Compound & Space group & Case & observed & Theory & Result \\
\hline
Co4Fe & I4/m & - & Fe0.2Co0.8 (alloy): saturation moment per atom 1.95 μB & r2SCAN meta-GGA & largest atomic moment 2.91 μB; magnetisation 2.12 T; size of the spin polarisation at Fermi level 62 %; lead of parallel spins over the best other order 210 meV per magnetic atom \\
Ho3NdS6 & P2_1/m & - & - & r2SCAN meta-GGA & nearest neighbours (Ho–S) 2.64 Å; nearest neighbours (Nd–S) 2.90 Å \\
BaZn(CO3)2 & R-3 & electrons & - & HSE06 + SOC & Seebeck coefficient at 300 K (doping 1e+18 per cm³) -466 μV/K; Seebeck coefficient at 300 K (doping 1e+19 per cm³) -271 μV/K; Seebeck coefficient at 300 K (doping 1e+20 per cm³) -104 μV/K; Seebeck coefficient at 300 K (doping 1e+21 per cm³) -27 μV/K \\
Sc2Pt4GaSi & Amm2 & - & - & r2SCAN meta-GGA & interband ε2 (0.5 eV) 23; interband ε2 (0.75 eV) 16; interband ε2 (1 eV) 15; interband ε2 (1.25 eV) 13; interband ε2 (1.5 eV) 19; interband ε2 (2 eV) 20 \\
Rh6BaB4 & P6/mmm & - & - & r2SCAN meta-GGA & volume 14.4 Å³ per atom \\
langasite-type Zn3La3Ge2SbO14 & - & - & - & r2SCAN meta-GGA & field gradient Vzz (La) -14.0 ×10²¹ V/m²; field gradient's asymmetry (La) 0.40; quadrupole coupling size (La) 69.9 MHz; highest NQR line (La) 14.7 MHz; field gradient Vzz (Zn) -6.97 ×10²¹ V/m²; field gradient's asymmetry (Zn) 0.23 \\
KCaF3 & Pnma & - & - & r2SCAN meta-GGA & field gradient Vzz (K) -1.20 ×10²¹ V/m²; field gradient's asymmetry (K) 0.17; quadrupole coupling size (K) 1.75 MHz; highest NQR line (K) 0.877 MHz; field gradient Vzz (Ca) 0.39 ×10²¹ V/m²; field gradient's asymmetry (Ca) 0.59 \\
Sc7Co2Se2 & Imm2 & (010) surface, 6.9 Å film & - & PBEsol+DMFT & largest lasting moment of a d shell in the paramagnet 0.068 μB; largest instantaneous moment of a d shell 1.375 μB; mass enhancement of the quasiparticles 1.024 \\
Mn4La2Ba2O11 & Cmmm & - & - & r2SCAN+U & magnetic moment 0.00 μB per atom \\
RbF & Pm-3m & - & - & r2SCAN meta-GGA & rms displacement along one axis at 298 K (Rb) 0.145 Å; rms displacement along one axis at 298 K (F) 0.142 Å \\
EuH2F4 & Fddd & - & - & r2SCAN meta-GGA & mean Bader charge (Eu) 1.73 e; mean Bader charge (H) 0.74 e; mean Bader charge (F) -0.80 e \\
2H-molybdenum(IV) telluride & - & -3% (0001) biaxial strain & MoTe2 (P63/mmc): smallest direct gap 1.06 eV (roughly, as the A exciton's energy, at an unstated temperature, by spectroscopic ellipsometry, on exfoliated multilayer flakes) & DFT-LDA & calculated smallest direct gap 1.099 eV \\
In2BiLaO6 & Pmn2_1 & +1% (010) biaxial strain & - & HSE06 hybrid DFT & calculated smallest direct gap 4.065 eV; median energy of the optical transitions 7.829 eV \\
Bi2CaB4O10 & P-1 & - & - & r2SCAN meta-GGA & elastic constant (C24) -0.9 GPa; elastic constant (C25) 4.2 GPa; elastic constant (C26) -5.6 GPa; elastic constant (C34) 18.3 GPa; elastic constant (C35) 9.4 GPa; elastic constant (C36) -0.2 GPa \\
Ga5MnSc6 & Immm & - & - & r2SCAN meta-GGA & mean Bader basin volume (Sc) 12.3 Å³; mean Bader basin volume (Mn) 22.3 Å³; mean Bader basin volume (Ga) 25.8 Å³ \\
Ag2MgCaSb2 & Pm & - & - & r2SCAN meta-GGA & mean Bader basin volume (Ca) 14.2 Å³; mean Bader basin volume (Mg) 7.3 Å³; mean Bader basin volume (Ag) 25.4 Å³; mean Bader basin volume (Sb) 37.8 Å³ \\
VGeSb & P4/nmm & - & - & r2SCAN meta-GGA & states at the Fermi level per eV per atom of its element (V 3d) 0.68; states at the Fermi level per eV per atom of its element (Ge 4s) 0.003; states at the Fermi level per eV per atom of its element (Ge 4p) 0.027; states at the Fermi level per eV per atom of its element (Sb 5s) 0.001; states at the Fermi level per eV per atom of its element (Sb 5p) 0.046 \\
Cu2Au2Ga & C2/c & - & - & r2SCAN meta-GGA & elastic constant (C11) 173 GPa; elastic constant (C12) 123 GPa; elastic constant (C13) 118 GPa; elastic constant (C22) 180 GPa; elastic constant (C23) 124 GPa; elastic constant (C33) 199 GPa \\
Ga4Ag4Mg3 & C2/m & - & - & r2SCAN meta-GGA & colour CIELAB (L*) 88; colour CIELAB (a*) 0.00; colour CIELAB (b*) 0.00; colour CIELAB (C*) 1 \\
GaMn2ZnO6 & P1 & - & - & r2SCAN+U & mean phonon frequency (Zn) 177 cm-1; mean phonon frequency (Mn) 305 cm-1; mean phonon frequency (Ga) 229 cm-1; mean phonon frequency (O) 453 cm-1 \\
TmHO & F-43m & - & - & r2SCAN meta-GGA & formation energy -2.57 eV per atom \\
AgZrLaN & Cmcm & - & - & PET-MAD-S 1.6 (machine-learned potential) & volume 19.8 Å³ per atom \\
WBiCaNaO6 & R3 & - & - & derived from HSE06, and from the study of self-trapping (r2SCAN, with the carrier's self-interaction removed), with any spin-orbit correction & calculated band gap, with any spin-orbit shift, less the depth of the self-trapped hole's level 1.39 eV \\
yttrium platinum borocarbide & I4/mmm & under uniaxial strain of -2% in the [001] direction & - & mBEEF & density of states within about 0.2 eV of the Fermi level 0.318 states/eV per atom \\